DFT results

At the r2SCAN meta-GGA level, KGeAs (P6₃mc) shows a cooling rate of a hot electron by polar phonons of 0.160 eV/ps, a time between a hot electron's emissions of polar phonons of 69.7 fs, a mass of a hot electron of 0.131 mₑ, a cooling rate of a hot hole by polar phonons of 0.304 eV/ps, a time between a hot hole's emissions of polar phonons of 36.7 fs and a mass of a hot hole of 0.486 mₑ.
At the HSE (33% exact exchange) defect energies in mass action level, ZnTe containing 10^17.27 Li atoms/cm³, grown at 770 °C and anion richness 1 (0 = anion-poor, 1 = anion-rich) shows a log10 of the holes per cm³ of 17.55, a log10 of the compensating charge per cm³ of 13.5, a log10 of the solubility per cm³ of 19.89 and a supersaturation of -0.802 eV.
According to DFT (PBE), A15 V3Ga (Pm-3n) (no spin) has a volume of 14 Å³ per atom.
According to DFT (PBEsol), YAlSi (P6₃/mmc) has a resistivity at 300 K of a square wire 8 nm wide of 60.2 μΩ cm.
At the r2SCAN+D4 level, 1T-ZrTe₂ (P3̄m1) shows an energy of formation of -1.1 eV per atom. When ZrTe2 (P-3m1) is measured, the formation enthalpy is -294.1 kJ/mol (powder, 298.15 K, fluorine combustion calorimetry).
At the PET-OMat-S (machine-learned potential) level, GaBP₂ (P3m1) (+2.4% biaxial strain parallel to (0001)) shows a mean lattice thermal conductivity at 300 K of 29.68 W/(m K), a lattice thermal conductivity across the c axis at 300 K of 29.07 W/(m K), a lattice thermal conductivity along the c axis at 300 K of 30.89 W/(m K) and a mean lattice thermal conductivity at 300 K with a single isotope of each element of 31.00 W/(m K).
According to DFT (PBE), ScYN2 (R3m) (on the lattice of ScInN2) has a hole mass (harmonic mean over directions) of 1.518 m_e.
At the r2SCAN meta-GGA level, ScMoAs (Pnma) shows a volume of 17 Å³ per atom.
At the r2SCAN+U level, Rb₂MnF₅ (Cmc2₁) shows a density of 3.49 g/cm³ and an energy above competing phases of 25 meV/atom.
According to PBEsol+DMFT at 600 K with a fixed double counting, YCo₃Cu₂ (P6/mmm) (double counting: fixed, kelvin: 600) has a magnetic ions' share of the states at the poorer edge of the gap by DMFT, taken as 0 if there is no gap or a wide band sets it of 0.0 %.
At the DFT-LDA level, PbTaNb₂O₆ (Amm2) shows an energy of formation of -2.3 eV per atom.
At the r2SCAN+U level, Fe2O3 (Pbca) shows a bulk modulus of 208 GPa. In the lab, Fe2O3 (corundum type (alpha), R-3c) shows a bulk modulus of 202.7 GPa (ceramic, ultrasonic).